Computed values

formula & space group & case & method & cell volume per atom [A^3/atom] & observed \\
\hline
Ru-Pt-Ag-Ga compound RuPtAgGa & #216 & - & DFT-PBEsol & 14.7 & - \\
MnI2·2H2O & Immm & - & r2SCAN+rVV10 & 16.6 & - \\
AlH3 & R-3c & at 4.5 GPa & DFT (LDA) & 7.1 & AlH3 (Pnnm) at ambient pressure: volume 9.52 Å³/atom (293 K, diffraction) \\
bcc Nb & - & - & DFT-PBEsol & 17.4 & volume 17.98 Å³/atom (diffraction) \\
rock-salt BaSe & #225 & -1% uniaxial strain along [111] & rev-vdW-DF2 & 36.9 & unstrained BaSe (Fm-3m): volume 35.94 Å³/atom (diffraction) \\
soda niter (NaNO3) & - & at 7.5 GPa & DFT (r2SCAN) & 10.4 & NaNO3 (R-3c) at ambient pressure: volume 12.69 Å³/atom (diffraction) \\
KTlI2 & I4/mmm & - & DFT (r2SCAN) & 49.5 & - \\
indium gallium aluminum phosphide (In2GaAl2P5) & #119 & - & r2SCAN+rVV10 & 22.3 & - \\